DFT results

formula, space group, case, experiment, functional, result
Cd₃Be₂S₄Se, No. 160, -, -, HSE06, calculated E_g (direct) 1.740 eV
BaSrAuAs, F-43m, -, -, HSE06, calculated E_g (direct) 1.278 eV; directionally averaged hole effective mass (harmonic mean) 0.226 mₑ; Voigt–Reuss–Hill shear modulus 23.21 GPa; E_VRH 58.38 GPa; elastic stiffness coefficient c11 88.25 GPa; elastic stiffness coefficient c12 16.16 GPa
BiOF, No. 166, pressurized to 9 GPa, BiOF (P4/nmm) at ambient pressure: band gap 3.6 eV (approximate value), r2SCAN0, calculated E_g (direct) 5.511 eV
LiYS₂, No. 166, -, -, LDA, calculated E_g (direct) 2.671 eV
hexagonal MoTe₂, -, sheared by +2.25% between the [11̄00] and [0001] axes, unstrained MoTe2 (P63/mmc): smallest direct gap 1.06 eV (spectroscopic ellipsometry), LDA+SOC, calculated E_g (direct) 0.903 eV
CuAsO₄, No. 12, -, -, r2SCAN+D3(BJ), calculated E_g (direct) 1.151 eV
YAuOSe, No. 67, -, -, r2SCANh, calculated E_g (direct) 1.331 eV
BaMgH₂O₂At₂, No. 8, -, -, HSE06, calculated E_g (direct) 3.352 eV
rock-salt MgSe, Fm-3m, +1.2% uniaxial strain along [001], "unstrained MgSe (zinc blende, F-43m): band gap 4.05 eV (300 K)", HSE06, calculated E_g (direct) 3.460 eV
NaInGa₄Se₈, No. 111, -, -, HSE06, calculated E_g (direct) 1.863 eV
MgCd4Se5, I-4, -, -, HSE06, calculated E_g (direct) 1.967 eV
Au₃VSSe₃, No. 160, -, -, BLYP, calculated E_g (direct) 0.682 eV
ordered Ga₀.₆₂₅Al₀.₃₇₅P, No. 160, -, -, DD-RSH-CAM, calculated E_g (direct) 2.741 eV
TiSiC₂, No. 186, -, -, mBJ, calculated E_g (direct) 1.754 eV
C₂F₄, No. 14, pressurized to 1 GPa, -, DSH, calculated E_g (direct) 9.895 eV
Mg₄TaVAs₆, No. 8, -, -, PBEsol, calculated E_g (direct) 0.536 eV
LaBi₄AgS₈, No. 160, -, -, WC, calculated E_g (direct) 1.644 eV
RbLi2AcBi2, P-3m1, -, -, r2SCAN, calculated E_g (direct) 1.172 eV
Al2TeSe4, I4/m, +2% biaxial strain in the (001) plane, -, HSE06, calculated E_g (direct) 2.634 eV
Ga3AlAs4, Cm, on the lattice of Ga3AlP4, "Ga0.75Al0.25As (alloy, F-43m): band gap 1.81 eV (film, 300 K, direct, reflectivity)", HSE06, calculated E_g (direct) 1.127 eV
NbVO₅, No. 9, +1% uniaxial deformation along [010], -, PBEsol, calculated E_g (direct) 2.144 eV